First-principles data

r2SCAN+rVV10 gives LiCrO2 in P63mc an E$_{form}$ of -2.4 eV/atom.

WC gives Ag$_{2}$BC$_{2}$ in I4/mmm a calculated band gap of 0.0 eV.

PET-OMAD, anharmonic (SCPH), at 300 K (on a structure that the potential relaxed and DFT didn't) predicts that PbBr$_{2}$ in P-62m (temperature: 300) has a SCPH atomic volume at 300 K using a machine learning interatomic potential of 29.59 Å³/atom. In the lab, PbBr2 (Pnma) shows a volume of 30.34 Å³/atom (diffraction).

r2SCAN predicts that AuIn$_{2}$ in Fm-3m (biaxially strained by +3% in the (111) plane, cell otherwise fixed) (remark: doubtful) has a strain energy per atom of 17.22 meV/atom.

r2SCAN gives Cs$_{3}$LiSn$_{4}$ in Cmcm an E$_{form}$ of -0.4 eV/atom.

r2SCAN predicts that Cr2F7 in P-1 (remark: the magnetic order is undecided) has a largest atomic magnetic moment of 1.93 μB, a saturation magnetization of 0.00 T and a magnetic energy difference ΔE = E$_{other}$ − E$_{FM}$ (lowest-energy other order) of -4 meV per magnetic atom.

PBE predicts that Fe$_{7}$Co$_{5}$Ga$_{4}$ in P-43m has an E$_{form}$ of -0.2 eV/atom.

a learned potential, quasi-harmonic to first order, on a structure that the potential relaxed and DFT didn't predicts that Mg$_{2}$TiIr$_{5}$B$_{2}$ in P4/mbm has an α$_{L}$ (directional avg., 300 K, ML potential) of 7.2 ppm/°C, a linear thermal expansivity α averaged over 300–1000 K with a machine-learned force field of 7.9 ppm/°C, a mean Grüneisen constant at 300 K using a machine-learned force field of 1.82, an α$_{V}$ K$_{T}$ (300 K, ML potential) of 4.96 MPa/K, an a-axis CTE at 300 K (MLIP) of 7.2 ppm/°C and a b-axis CTE at 300 K (ML potential) of 7.2 ppm/°C.